Simulation summary

DFT-r2SCAN gives CaO2 [Pna21] (remark: signs depend on the cell's orientation) a piezo coefficient d15 of -0.4 pC/N, a piezo coefficient d24 of -2.6 pC/N, a piezo coefficient d31 of 0.6 pC/N, a piezo coefficient d32 of 0.7 pC/N and a piezo coefficient d33 of -2.5 pC/N.
DFT-r2SCAN predicts that the (411) surface of Tl3VSe4 [I-43m] (remark: perhaps lowered by a distortion) has a surface energy of 0.2 J m⁻².
DFT-PBEsol predicts that Ir2Pt [I4/mmm] has a mean atomic volume of 14 Å3/atom.
DFT-r2SCAN gives Y9Mg5Rh4 [P4/mmm] an Y 4d electron count per atom (filled states) of 2.2, an yttrium 4d band centre (filled states only, Fermi level at zero) of -1.75 eV, a Rh 4d electron count per atom (filled states) of 8.5 and a rhodium 4d band centre (filled states only, Fermi level at zero) of -2.49 eV.
DFT-r2SCAN gives Y3Mg3Rh2Pt [P-62m] a L* of 80, a redness (a*) of 1, a color parameter b* of 0.00 and a CIELAB chroma of 1.
DFT-r2SCAN predicts that La10In3Sn3 [P-62m] has a net magnetic moment μ of 0.3 Bohr magnetons per atom.
DFT-r2SCAN predicts that neutral interstitial C in MnCo5Al4 [P4/mmm] (40-atom cell) (remark: doubtful) has a largest host-atom relaxation distance of 0.293 Å.
r2SCAN with HSE06 band edges predicts that a N-for-O substitution in ordered In0.5Ga1.5O3 [P-1] (site 2i at 0.46 0.35 0.93) has an E(1+/0) - E_VBM of 1.07 eV, a donor ionization energy (1+/0) of 2.69 eV, an acceptor ionization energy (0/1-) of 1.88 eV and an E_CBM - E(0/1-) of 1.89 eV.
DFT-r2SCAN predicts that La2Cu4InSn3 [P-4m2] has a calculated band gap in the presence of spin-orbit coupling of 0.00 eV.
r2SCAN+rVV10 with HSE06 band edges gives a F-for-O substitution in Rb2(OH)Br [P21/m] a free-to-bound emission linewidth at room temperature (hole capture in charge state -1) of 0.63 eV.
DFT-r2SCAN predicts that Li2CaSi [Pmmn] has a L* of 75, a redness (a*) of -4, a color parameter b* of 1 and a CIELAB chroma of 4.
DD-r2SCANH gives GeTiO4 [Cc] a calculated band gap of 8.5 eV.
r2SCAN+rVV10 predicts that Sr2TiSiO6 [Fm-3m] has a calculated density of 5.39 g/cm^3, a decomposition energy (negative if stable) of 58 meV atom⁻¹ and a cohesive energy E_c of 6.43 eV atom⁻¹.
PET-OMat-S+D3(BJ) (machine-learned potential) predicts that neutral interstitial Li in TeBr4 [P-1] (30-atom cell, Br-rich) has an E_f of -2.7 eV.
DFT-HSE06 predicts that Y4HfZr3Sb4 [C2/m] has a mean atomic volume of 25 Å3/atom.
r2SCAN+rVV10 gives C8H4O8Pb2 [P-1] a compression modulus of 39 GPa.
r2SCAN+rVV10 predicts that paramelaconite (Cu4O3) has a compression modulus of 144 GPa.
DFT-PBEsol gives β1-Cu3Al [Fm-3m] (+1.5% uniaxial strain along [111]) a mean atomic volume of 12 Å3/atom.
r2SCAN+rVV10 predicts that R-3m KNdTe2(0001) on I41/a SrWO4(112) has a work per unit area to separate the interface into two free surfaces of 0.296 J m⁻², a shortest nearest-neighbour distance across the interface of 2.50 Å and an interfacial dipole shift of -0.635 eV.
r2SCAN+U and HSE06 gives InGaCr2O6 [R3] a highest polar LO phonon frequency of 711 cm^-1.
Experiment gives unstrained YZnAsO (P4/nmm) a band gap of 1.9 eV (optical). M06-HF predicts that YZnAsO [P4/nmm] (on the lattice of YZnPO) has a calculated lowest direct bandgap of 6.268 eV.
DFT-r2SCAN gives BaCuInSn2 [Imm2] a main component V_zz of the EFG tensor at Ba of 3.42 ×10²¹ V/m², a η of the EFG at Ba of 0.33, a magnitude of C_Q(Ba) of 19.5 MHz, a highest pure quadrupole resonance frequency of barium of 9.92 MHz, a main component V_zz of the EFG tensor at Cu of 0.51 ×10²¹ V/m² and a η of the EFG at Cu of 0.98.
r2SCAN+rVV10 predicts that C11H11NO4S [P-1] has an electron mass 10° off the [10−1] direction of 2.6 m₀, an electron mass 18° off the [110] direction of 20 m₀ and an electron mass 21° off the [1−10] direction of 36 m₀.
DFT-r2SCAN predicts that CdHg4Se2Te3 [C2/m] (at 3 GPa) has an electronic density of states near the Fermi level (within about 0.2 eV) of 0.435 states/eV per atom.
r2SCAN with spin–orbit coupling predicts that holes in tetradymite-type Bi2TeSe2 (remark: The undoped crystal's own electrons and holes change the coefficient by 10 μV/K or more up to 10¹⁹ per cm³ at 300 K, up to 10²⁰ at 600 K and up to 10²⁰ at 900 K, and the second set's often at heavier doping and lower temperature too. Those values, of which some even have their sign reversed, hang on the gap, and on giving electrons and holes the same relaxation time. r2SCAN usually makes a gap too narrow. HSE06 gives these bands a gap of 0.19 eV) has a 900 K Seebeck coefficient when doped to 1e+20 carriers per cubic centimeter of 221 uV/K and a 900 K Seebeck coefficient when doped to 1e+21 carriers per cubic centimeter of 165 uV/K.
PET-MAD-S 1.6+D3(BJ) (machine-learned potential) predicts that YFBr2 [P63/mmc] has a heat of formation of -3.1 eV atom⁻¹.
PET-OMat-S (machine-learned potential) gives TiGaSi [Cmcm] (at 9 GPa) a mean atomic volume of 14 Å3/atom.
DFT-r2SCAN predicts that Pd2GaAl2 [P-3m1] has a Pd 4d partial density of states at the Fermi level per eV per Pd atom of 0.14, a Ga 4s partial density of states at the Fermi level per eV per Ga atom of 0.047, a Ga 4p partial density of states at the Fermi level per eV per Ga atom of 0.24 and an Al 3p partial density of states at the Fermi level per eV per Al atom of 0.20.
Experiment gives ThSi (orthorhombic, Pnma) a density of 8.92 g/cm³ (theoretical (X-ray) density). DFT-r2SCAN gives ThSi [Cmcm] a calculated density of 8.84 g/cm^3, a decomposition energy (negative if stable) of 15 meV atom⁻¹, a cohesive energy E_c of 6.01 eV atom⁻¹ and a DOS at E_F of 0.57 per eV per atom.
DD-r2SCANH+SOC gives K2CaZnF6 [Fm-3m] a calculated lowest direct bandgap of 11.97 eV.
Measurements on NaSb (P21/c) find a band gap of 0.82 eV. DFT-HSE06 predicts that NaSb [P21/c] has a calculated lowest direct bandgap of 1.08 eV.
Measurements on Ti5Si3 (P63/mcm) find a resistivity of 55 μΩ cm (298 K). DFT-r2SCAN predicts that hexagonal Ti5Si3 has an electrical resistivity at 300 K of 46 uOhm cm.